Formula  Space group  System  Theory  Calculated E$_{g}$ [eV]  measured
tetragonal AlRu$_{3}$Ti$_{2}$  P4/mmm  (001) in-plane biaxial strain of +3.6%  DFT-HSE06  0.00  -
triclinic La$_{4}$Se$_{7}$S  P1  -  DFT-PBEsol  0.00  -
monoclinic SnSrO$_{3}$  C2/m  -  DFT-HSE06  3.90  SnSrO3 (Pnma): optical gap 3.88 eV (298 K, direct allowed, undoped sample, UV-visible absorption)
rhombohedral B$_{2}$Sc$_{3}$N$_{5}$  R3m  -  DFT-HSE06  3.30  -
monoclinic ZnMgCdSSe$_{2}$  Cc  -  PBE0-1/3  3.88  -
orthorhombic InMg$_{2}$AgS$_{4}$  Pmn2$_{1}$  -  G0W0 with spin-orbit coupling  3.29  -
argutite (GeO$_{2}$)  -  +1.6% strain applied along the [110] axis  DFT-HSE06  3.59  unstrained GeO2 (rutile, P42/mnm): band gap 4.68 eV (10 K, optical absorption)
tetragonal CdRb$_{2}$GeTe$_{4}$  I$\bar{4}$2m  -  GW (G₀W₀@PBEsol)  1.71  -
tetragonal Pd$_{5}$VSi  P4/mmm  lattice parameters set to TiPd$_{5}$Si values  DFT-r2SCAN  0.00  -
tetragonal Al$_{5}$CoRu$_{4}$  P4/mmm  (110)-oriented surface, d$_{slab}$ = 4.2 Å  DFT-HSE06  0.00  -
RaPb2AtF5  P4/nmm  -  DFT-r2SCAN  2.72  -
hexagonal U$_{3}$KO$_{9}$  P6/mmm  -  DFT-HSE06  0.00  -